1. SnGeO3 (P21/c), conduction-band electrons: HSE06+SOC Seebeck coefficient at 300 K and a carrier concentration of 1e+18 cm⁻³ -428 uV/K, Seebeck coefficient at 300 K and a carrier concentration of 1e+19 cm⁻³ -235 uV/K, Seebeck coefficient at 300 K and a carrier concentration of 1e+20 cm⁻³ -81 uV/K
2. LaAuO3 (Pbcm): DFT-r2SCAN ΔE(VB1–VB2) 0.01 eV
3. ZnNaKO2 (C2/m): DFT-r2SCAN volume per atom 15.0 Å^3/atom [experiment: ZnNaKO2 (P21/c): volume = 15.13 Å³/atom (diffraction)]
4. AlHfPd2 (P63/mmc): DFT-r2SCAN nearest-neighbour bond length d(Pd–Al) 2.57 Å, nearest-neighbour bond length d(Pd–Hf) 2.83 Å
5. Cu4As (I4/m), -2.4% axial strain in the [110] direction: DFT-r2SCAN DOS within ~0.2 eV of EF 0.282 states/eV per atom, strain energy 1.919 meV/atom, axial stress under uniaxial loading (tensile positive) -1.955 GPa
6. Bi2Si3O9 (P63/m), native Si interstitial: r2SCAN with HSE06 band edges transition level (4+/2+) above Ev 2.68 eV, transition level (4+/2+) below Ec 2.40 eV, double donor level (2+/+) above Ev 3.30 eV, double donor level (2+/+) below Ec 1.79 eV, double acceptor level (-/2-) above Ev 4.76 eV, double acceptor level (-/2-) below Ec 0.32 eV
7. PbTe(111) with a La2O2S(0001) overlayer: r2SCAN+rVV10 work of separation per unit area 0.31 J/m2, minimum interfacial distance 2.62 Å, interface dipole Δ -0.45 eV
8. Zr4SiTe5 (C2/m): r2SCAN+rVV10 bulk modulus B 57 GPa
9. Al2Ga4O9 (C2/m), temperature: 300: DFT-HSE06 maximum directional lattice thermal conductivity κ_lat at T = 300 K (BTE with HSE06 force constants) 16.64 W/m-K, direction-averaged LTC in the isotopically pure limit at 300 K (phonon BTE at the HSE06 level) 15.16 W/m-K, 4-phonon scattering normalised by total scattering for heat-transporting modes at 300 K (phonon Boltzmann equation, HSE06 hybrid DFT) 3.5 %, Λ50 at 300 K (phonon BTE, HSE06) 101.4 nm, κ_lat (a axis, 300 K, HSE06 BTE) 13.19 W/m-K, HSE06 phonon thermal conductivity in the b direction at 300 K from Boltzmann transport theory 16.64 W/m-K
10. Ga2Ag2MgCa (P-3m1): DFT-r2SCAN volume per atom 20.5 Å^3/atom
11. amorphous Mo72Ti16Ta12: DFT-r2SCAN (remark: a learned potential made the glass; some cells are partly ordered; not converged) absolute Seebeck coefficient at 300 K 1.3 uV/K
12. PdNi5Sc6 (Cmmm): DFT-r2SCAN unscreened Drude plasma energy 6.10 eV, lowest of the three principal unscreened plasma energies 6.01 eV, lowest plasmon energy 13.00 eV, localized surface plasmon resonance quality factor −ε1/ε2 at 633 nm 0.21, opaque-surface solar absorptance α_sol 40 %, visible light transmission (VLT) through a 10 nm film 49 %
13. tetragonal Ta5Si3: BLYP volume per atom 16.6 Å^3/atom [experiment: volume = 15.76 Å³/atom (diffraction)]
14. ZnCu2SiTe2S2 (C2): DFT-r2SCAN effective mass of electrons along the crystallographic b axis 0.18 m_e, electron effective mass me* at 20° from c 0.21 m_e, me* (20° from a*) 0.22 m_e
15. Al3PAsSb (C222), -1% axial strain in the [010] direction: DFT-PBEsol minimum optical phonon frequency ω_min at the Γ point (imaginary modes negative) 69.97 cm-1, κl,avg (300 K) 21.48 W/m-K, average lattice thermal conductivity of the isotopically pure crystal at 300 K 21.72 W/m-K
16. a-As20Ge44Te36: r2SCAN+rVV10 (remark: a learned potential made the glass) ρ 5.334 g/cm^3, E 31.046 GPa, CN_avg 3.077, mean bond length ⟨d⟩ 2.600 Å, energy of formation 0.084 eV per atom
17. In2(N2H6)F8·2H2O (P-1): r2SCAN+rVV10 √⟨u²⟩ per Cartesian component for N at 0 K 0.066 Å, √⟨u²⟩ per Cartesian component for H at 0 K 0.131 Å, √⟨u²⟩ per Cartesian component for In at 0 K 0.037 Å, √⟨u²⟩ per Cartesian component for O at 0 K 0.068 Å, √⟨u²⟩ per Cartesian component for F at 0 K 0.070 Å
18. SnCdAg2S4 (Pm): r2SCAN+rVV10 spectral reflectance R(λ) at 450 nm 24 %, spectral reflectance R(λ) at 550 nm 22 %, spectral reflectance R(λ) at 633 nm 22 %, spectral reflectance R(λ) at 650 nm 22 %
19. Zr3Sc2Ge4 (P21/c): DFT-r2SCAN nearest-neighbour bond length d(Zr–Ge) 2.69 Å, dNN(Ge–Ge) 2.70 Å, nearest-neighbour bond length d(Sc–Ge) 2.80 Å
20. AuScY2C (P4/mmm): DFT-r2SCAN computed Eg (with SOC) 0.00 eV
21. half-Heusler BiPtDy: DFT-r2SCAN ε″ (interband, 0.5 eV) 12, ε″ (interband, 0.75 eV) 11, ε″ (interband, 1 eV) 10, ε″ (interband, 1.25 eV) 10, ε″ (interband, 1.5 eV) 11, ε″ (interband, 2 eV) 20
22. ilmenite TiFeO3: PBE0 net spin moment 0.80 μB per atom
23. CdTlKF4 (I4mm): DFT-r2SCAN mh* (ab plane) 1.5 m_e
24. ZrPbO3 (R-3c), conduction-band electrons: HSE06+SOC Seebeck coefficient at 300 K and a carrier concentration of 1e+18 cm⁻³ -495 uV/K, Seebeck coefficient at 300 K and a carrier concentration of 1e+19 cm⁻³ -300 uV/K, Seebeck coefficient at 300 K and a carrier concentration of 1e+20 cm⁻³ -127 uV/K, Seebeck coefficient at 300 K and a carrier concentration of 1e+21 cm⁻³ -50 uV/K